| Compound | Space group | Case | Theory | Result | lab value |
|---|---|---|---|---|---|
| Cr₂Mn₃Al | P4/mmm | - | r2SCAN | formation energy -0.08 eV per atom | - |
| MgNi | P4/mmm | - | HSE06 | lowest optical phonon at the zone centre (negative if imaginary) 267.5 cm⁻¹ | - |
| beta-WP₂ | - | -2% biaxial strain parallel to (001) | MS-B86bl | volume 14.3 Å³ per atom | unstrained WP2 (Cmc21): volume 14.64 Å³/atom (diffraction) |
| ScCoPtAl | F4̄3m | - | r2SCAN | mean Bader charge (Sc) 1.58 e; mean Bader charge (Co) -0.61 e; mean Bader charge (Pt) -2.61 e; mean Bader charge (Al) 1.64 e | - |